Computed values

formula, space group, method, result, measured
hexagonal lutetium manganite, P6_3cm, vdW-DF2, G (polycrystalline average) 72.0 GPa; orientation-averaged Young's modulus 186 GPa; Poisson coefficient ν in the isotropic approximation 0.295; elastic stiffness c11 211 GPa; elastic stiffness c12 100 GPa; elastic stiffness c13 115 GPa, -
cubic Laves phase HfV2, -, optB86b-vdW, G (polycrystalline average) 2.86 GPa; orientation-averaged Young's modulus 8.53 GPa; Poisson coefficient ν in the isotropic approximation 0.491; elastic stiffness c11 159 GPa; elastic stiffness c12 150 GPa; elastic stiffness c13 150 GPa, "Poisson's ratio = 0.37 (300 K, ultrasonic), C11 = 128 GPa (Laves C15, 200 K), C12 = 102 GPa (Laves C15, 200 K)"
cubic indium phosphide, F-43m, vdW-DF2, G (polycrystalline average) 27.3 GPa; orientation-averaged Young's modulus 68.6 GPa; Poisson coefficient ν in the isotropic approximation 0.257; elastic stiffness c11 71.2 GPa; elastic stiffness c12 34.8 GPa; elastic stiffness c13 34.8 GPa, "shear modulus = 33 GPa, Young's modulus = 89 GPa, Poisson's ratio = 0.36, C11 = 102.2 GPa (single crystal, 298 K), C12 = 57.6 GPa (cubic ZnS structure)"
strontianite (SrCO3), Pnma, revPBE+D3, G (polycrystalline average) 29.8 GPa; orientation-averaged Young's modulus 76.4 GPa; Poisson coefficient ν in the isotropic approximation 0.279; elastic stiffness c11 69.4 GPa; elastic stiffness c12 28.4 GPa; elastic stiffness c13 38.7 GPa, "shear modulus = 32 GPa (strontianite (aragonite type), single crystal, 298 K, from single-crystal stiffnesses, Brillouin spectroscopy)"
cubic iron chromite, Fd-3m, PBE+U, G (polycrystalline average) 68.1 GPa; orientation-averaged Young's modulus 180 GPa; Poisson coefficient ν in the isotropic approximation 0.324, "shear modulus = 104.9 GPa (chromite, spinel, single crystal, 298 K)"
BaZnF4, Cmc21, GGA-PBEsol, G (polycrystalline average) 24.9 GPa; orientation-averaged Young's modulus 65.9 GPa; Poisson coefficient ν in the isotropic approximation 0.321; elastic stiffness c11 138 GPa; elastic stiffness c12 45.8 GPa; elastic stiffness c13 66.9 GPa, -
chalcopyrite CuGaTe2, I-42d, MS2, G (polycrystalline average) 27.6 GPa; orientation-averaged Young's modulus 71.1 GPa; Poisson coefficient ν in the isotropic approximation 0.289; elastic stiffness c11 79.7 GPa; elastic stiffness c12 44.2 GPa; elastic stiffness c13 44.2 GPa, "Young's modulus = 60.4 GPa (chalcopyrite, ultrasound)"
hcp gadolinium, P6_3/mmc, rVV10, G (polycrystalline average) 23.1 GPa; orientation-averaged Young's modulus 57.5 GPa; Poisson coefficient ν in the isotropic approximation 0.246; elastic stiffness c11 71.7 GPa; elastic stiffness c12 25.4 GPa; elastic stiffness c13 17.3 GPa, "shear modulus = 21.8 GPa (hexagonal), Young's modulus = 54.8 GPa (hcp, 298 K), Poisson's ratio = 0.259 (polycrystal, 295 K), C11 = 66.7 GPa (hcp, single crystal, 298 K), C12 = 25.59 GPa (single crystal, 300 K), C13 = 20.73 GPa (single crystal, 300 K)"
γ-nickel, -, r²SCAN, G (polycrystalline average) 108 GPa; orientation-averaged Young's modulus 279 GPa; Poisson coefficient ν in the isotropic approximation 0.288; elastic stiffness c11 311 GPa; elastic stiffness c12 174 GPa; elastic stiffness c13 174 GPa, "shear modulus = 73 GPa, Young's modulus = 200 GPa (annealed), Poisson's ratio = 0.3 (fcc), C11 = 250 GPa (single crystal, 298 K, demagnetised), C12 = 150 GPa (fcc, single crystal)"